Simulation summary

We ran r²SCAN+rVV10 on HfZrSe₆ [Pm, no. 6] and found that its hafnium 5d occupation number per atom is 2.8, its zirconium 4d occupation number per atom is 2.8, its selenium 4p occupation number per atom is 4.3 and its centroid of the occupied Se 4p PDOS (E_VBM = 0) is -2.88 eV.
We ran r²SCAN+D3(BJ)-ATM on Sc₂GaAl₃P₆ [P31m, no. 157] and found that its average ε∞ is 8.135 and its long-wavelength refractive index n∞ averaged over polarisation directions is 2.852.
When electrons in the conduction band of CdZnSe₂ [Cm, no. 8] is calculated with HSE06 with spin–orbit coupling, the Seebeck coefficient α for a doping density of 1e+18/cm³ at room temperature is -230 μV/K, the Seebeck coefficient α for a doping density of 1e+19/cm³ at room temperature is -80 μV/K and the Seebeck coefficient α for a doping density of 1e+20/cm³ at room temperature is -21 μV/K.
We ran GGA-PBEsol on Sc₃Au₂Cu [P-3m1, no. 164] and found that its electronic density of states near the Fermi level (within about 0.4 eV) is 0.836 states/eV per atom.
We ran r2SCAN meta-GGA on HfZrSnN [P-6m2] and found that its ε2^inter(0.5 eV) is 38, its ε2^inter(0.75 eV) is 42, its ε2^inter(1 eV) is 42, its ε2^inter(1.25 eV) is 22, its ε2^inter(1.5 eV) is 17 and its ε2^inter(2 eV) is 18.
We ran PBEsol+SOC on Co₇Al [Fm-3m, no. 225] (uniaxially strained by -0.75% along [001]) and found that its net spin moment is 1.26 μB per atom.
When C2H2Cl2Cu2N3 [Pnna] is calculated with r²SCAN+rVV10, the atomic volume is 12.9 Å3/atom. Experimentally, it has a volume of 13.10 Å³/atom (90 K, diffraction).
We ran r2SCAN meta-GGA on Pt₇GaGe₂ [I4/mmm, no. 139] and found that its ε2^inter(0.5 eV) is 57, its ε2^inter(0.75 eV) is 65, its ε2^inter(1 eV) is 31, its ε2^inter(1.25 eV) is 33, its ε2^inter(1.5 eV) is 33 and its ε2^inter(2 eV) is 27.
We ran SCAN on CuCNSe [R3m] (remark: doubtful: it includes the strain energy of another functional's geometry) and found that its ΔHf is 0.23 eV per atom.
When Co2P2O7 [C2/m] (spins up-up-down) is calculated with r2SCAN meta-GGA, the net spin moment is 0.18 μB per atom.
We ran GGA-PBEsol on BaCu2O3 [Cmmm] and found that its lowest Γ-point phonon frequency excluding acoustic modes (imaginary reported as negative) is 90.78 cm-1.
We ran r2SCAN meta-GGA on Sr₃WO₆ [P2₁/c, no. 14] (300 K) and found that its phonon frequency below which 50% of the heat is carried is 51 cm-1 and its phonon frequency below which 90% of the heat is carried is 179 cm-1.
We ran r²SCAN+rVV10 on Mg₃Hg₂Te₅ [I-4m2, no. 119] and found that its volumetric mass density is 5.44 g cm⁻³, its signed distance to the hull of all other phases (positive above) is 8 meV atom⁻¹ and its cohesive energy is 2.60 eV per atom.
When SrYAuSeTe2 [Cmcm] is calculated with HSE06 hybrid DFT, the lattice parameter along the a axis is 4.345 Å, the b-axis lattice constant is 14.55 Å, the cell length c is 10.83 Å, the volumetric mass density is 6.860 g cm⁻³, the mean NN distance is 2.826 Å and the average bond length from Au to its 4 closest atoms is 2.708 Å.
We ran GGA-PBEsol on Zr4CoSe8 [C2/m] and found that its atomic volume is 21.4 Å3/atom.
We ran r²SCAN+rVV10 on amorphous Al40Sn40In20 oxide (remark: a learned potential made the glass) and found that its average BEC of Al is 2.92 e, its average BEC of In is 3.28 e, its average BEC of O is -2.01 e and its average BEC of Sn is 3.97 e.